Simulation summary

crystal; space group; system; method; remark; result; experimental value
HgSnBrCl; No. 6; -; r²SCAN+rVV10; -; energy separation between the two highest valence bands 1.82 eV; -
Ta3Nb2VC6(010); No. 12; film 4.7 angstroms in thickness; HSE06; doubtful: it includes the strain energy of another functional's geometry; surface energy γ 3.67 J m-2; -
La4SiO8; No. 62; substitutional Cr on the La site, 4c site (0.01, 0.25, 0.01); r²SCAN with HSE06 band edges; -; "ε(0/−1) − Ev 3.22 eV; Ec − ε(0/−1) 2.48 eV; ε(−1/−2) − Ev 5.12 eV; Ec − ε(−1/−2) 0.58 eV; ε(−2/−3) − Ev 5.44 eV; Ec − ε(−2/−3) 0.26 eV"; -
Ti2WZn; No. 123; -; r2SCAN; -; "free-carrier plasma energy without interband screening 4.43 eV; unscreened plasma energy (minimum over polarisation directions) 3.68 eV; ħω of the lowest plasmon 15.48 eV; total solar absorptance of an opaque surface 44 %; light transmittance τv of a 10 nm layer 21 %; hyperbolic bandwidth 0.00 eV"; -
ordered Ge0.875Si0.125; No. 160; -; r2SCAN; -; "lattice constant a 3.990 Å; c 39.06 Å; ρ 4.963 g/cm3; average nearest-neighbor distance 2.433 Å"; -
Sr2Zn2O2SeS; P3m1; Li on Sr's site, site 1b at 1/3 2/3 0.49; r²SCAN with HSE06 band edges; further charges may be stable; 0–0 transition energy for electron capture starting from charge state 0 2.81 eV; -
Cs3PbHg2F9; P-3m1; -; r2SCAN; -; "electron mass m* in the basal (ab) plane 0.49 m_0; effective mass of electrons along the crystallographic c axis 0.42 m_0"; -
Sc2Se3; No. 12; substitutional N on the Se site, Wyckoff 4i, x = 0.26, y = 0, z = 0.75, growth conditions giving the defect its lowest formation energy; r²SCAN with HSE06 band edges; -; "defect formation energy at the valence band maximum (q = +1) 2.84 eV; defect formation energy at the valence band maximum (q = 0) 2.09 eV; defect formation energy at the valence band maximum (q = -1) 2.10 eV"; -
Pd5B2/β-Ga2O3(100) contact; -; -; r²SCAN with HSE06 band edges; this method failed its lab check; "Schottky barrier to the conduction band 0.58 eV; Schottky barrier to the valence band 3.61 eV"; -
C8H2ClIN2S2Se2; Pc; -; r²SCAN+rVV10; -; volume 16.4 Å3/atom; volume 17.50 Å³/atom (293 K, diffraction)
Ruddlesden-Popper K3Cu2F7(001); -; top layer F, then K; r2SCAN; -; surface energy γ 0.21 J m-2; -
HgGaCl4; No. 2; -; r²SCAN+rVV10; -; "stiffness matrix element C45 -1.1 GPa; stiffness matrix element C46 -1.2 GPa; stiffness matrix element C56 -1.4 GPa"; -